Computed values

Compound  Symmetry  Case  Theory  Remark  Result  expt.
rhombohedral O<sub>12</sub>Sc<sub>6</sub>Te  R-3  Va<sub>Te</sub>  HSE06  further charges may be stable  (3+/4+) level relative to the valence band maximum 0.63 eV; (3+/4+) level's depth below the conduction band minimum 4.77 eV; (2+/3+) level relative to the valence band maximum 1.47 eV; (2+/3+) level's depth below the conduction band minimum 3.93 eV; (0/2+) level relative to the valence band maximum 2.04 eV; (0/2+) level's depth below the conduction band minimum 3.36 eV  -
tetragonal BaGa<sub>2</sub>In<sub>2</sub>  I4/mmm  -  r2SCAN  -  Drude plasma energy ħΩ_p 3.91 eV; root-mean-square Fermi velocity 8.81 ×10⁵ m/s; λ × ρ<sub>0</sub> 29.9 ×10⁻¹⁶ Ω m²; lowest plasma frequency ω<sub>p</sub> 2.83 eV; max. plasma freq. 4.35 eV; best-axis ρλ 24.8 ×10⁻¹⁶ Ω m²  -
C12H22N10O8  P-1  -  r²SCAN+rVV10 shifted to the HSE06 gap  -  refractive index at 589 nm for light polarized at 28° to b 1.60; real part of the refractive index for E ∥ c at 589 nm 1.74; 589 nm refractive index along an indicatrix axis inclined at 29° to a 2.13  -
orthorhombic AsPSiZn  I2<sub>1</sub>2<sub>1</sub>2<sub>1</sub>  O<sub>P</sub>  HSE06  -  (-/+) level relative to the valence band maximum 1.38 eV; (-/+) level's depth below the conduction band minimum 0.44 eV  -
monoclinic AuGeSb  C2  -  r²SCAN+rVV10  -  n(Au 5d) per atom summed over filled states 9.6; normalized first moment of the occupied Au 5d projected density of states about E<sub>F</sub> -5.02 eV; n(Ge 4s) per atom summed over filled states 1.5; normalized first moment of the occupied Ge 4s projected density of states about E<sub>F</sub> -8.70 eV; n(Ge 4p) per atom summed over filled states 2.8; normalized first moment of the occupied Ge 4p projected density of states about E<sub>F</sub> -3.34 eV  -
Ti4ON3  Pm-3m  (100) surface  r2SCAN  -  γ<sub>surf</sub> 1.40 J/m^2  -
hexagonal AuLaSb  P6<sub>3</sub>mc  -  r2SCAN  -  V/N 27.4 Å³/atom  AuLaSb (P63/mmc): volume 26.13 Å³/atom (295 K, diffraction)
CaMgPd2Ge2  P-3m1  -  r2SCAN  -  L* 83; redness (a*) -1; CIELAB yellow-blue coordinate b* 34; chroma C* 34  -
ScHfIrGa  P4mm  -  r2SCAN  -  imaginary part of the interband dielectric function at 0.5 eV 36; imaginary part of the interband dielectric function at 0.75 eV 33; imaginary part of the interband dielectric function at 1 eV 30; imaginary part of the interband dielectric function at 1.25 eV 24; imaginary part of the interband dielectric function at 1.5 eV 29; imaginary part of the interband dielectric function at 2 eV 19  -
rhombohedral CoTa<sub>2</sub>V<sub>3</sub>  R-3m  -  r²SCAN+rVV10  -  calculated E<sub>g</sub> 0.00 eV  -
triclinic F<sub>6</sub>O<sub>2</sub>Rb<sub>2</sub>  P1  -  r2SCAN  -  V/N 18.1 Å³/atom  -
CaZnSe2  I-42d  -  WC  -  hole effective mass (harmonic mean over directions) 0.447 mₑ  -
monoclinic Bi<sub>14</sub>Mo<sub>5</sub>O<sub>36</sub>  C2  electrons as charge carriers  r²SCAN with spin–orbit coupling  The electrons are so heavy that they may hop rather than move in bands, which the calculation assumes  peak thermoelectric power factor per relaxation time at 300 K 3.3 ×10¹⁰ W/(m K² s); peak thermoelectric power factor per relaxation time at 600 K 3.9 ×10¹⁰ W/(m K² s); peak thermoelectric power factor per relaxation time at 900 K 3.9 ×10¹⁰ W/(m K² s)  -
monoclinic Cs<sub>2</sub>Ge<sub>3</sub>I<sub>8</sub>  C2/m  -  r²SCAN+rVV10  -  E above hull 68 meV atom⁻¹; cohesion energy 2.67 eV/atom; theoretical density 4.27 g/cc; formation enthalpy with spin-orbit coupling -0.708 eV/atom  -
melt-quenched amorphous Sn-Zr-O (cation ratio Sn:Zr = 71:29)  -  -  r²SCAN+rVV10  a learned potential made the glass  mass per unit volume 6.19 g/cc  -
orthorhombic NdO<sub>3</sub>Ti  Pnma  -  r²SCAN+U  -  Ti–O nearest-neighbor distance 2.03 angstrom; Nd–O nearest-neighbor distance 2.35 angstrom  -
tetragonal calcium carbide (CaC<sub>2</sub>)  I4/mmm  P<sub>C</sub>  r²SCAN with HSE06 band edges  -  (0/+) level relative to the valence band maximum 2.54 eV; (0/+) level's depth below the conduction band minimum 0.07 eV  -
Y4N2SeS2  C2/m  at 600 K  r2SCAN  -  κ-weighted median phonon group velocity for transport along the least conductive direction 2.1 km/s; median τ of heat-carrying phonons along the direction of lowest κ 6.6 ps  -
triclinic AgAu<sub>3</sub>O<sub>4</sub>  P1  -  SevenNet-0 (machine-learned potential)  -  V/N 16.7 Å³/atom  -
orthorhombic AlO<sub>6</sub>Y<sub>3</sub>  Cmc2<sub>1</sub>  Y<sub>i</sub>  r²SCAN with HSE06 band edges  -  free-to-bound emission linewidth at 300 K (hole capture in charge state +2) 0.60 eV  -
rhombohedral Rh<sub>4</sub>ScZn<sub>3</sub>  R-3m  -  r2SCAN  -  RMS Fermi velocity v<sub>F</sub>,rms 5.87 10⁵ m/s; unscreened plasma frequency along a 5.28 eV; b-axis plasma frequency 5.28 eV; unscreened plasma frequency along c 5.12 eV  -
monoclinic LiPaSe<sub>3</sub>Tl  P2<sub>1</sub>/m  -  r²SCAN+rVV10  -  formation enthalpy -1.27 eV/atom  -
orthorhombic Ga<sub>2</sub>O<sub>5</sub>Ti  Cmcm  -  GW (G0W0 from r²SCAN)  -  calculated E<sub>g</sub> 5.21 eV  -
orthorhombic Ca<sub>3</sub>Ge<sub>8</sub>Ni<sub>2</sub>  Cmmm  -  r2SCAN  -  ε<sub>1</sub> at 633 nm -2.2; imaginary part of the relative permittivity at 633 nm 24  -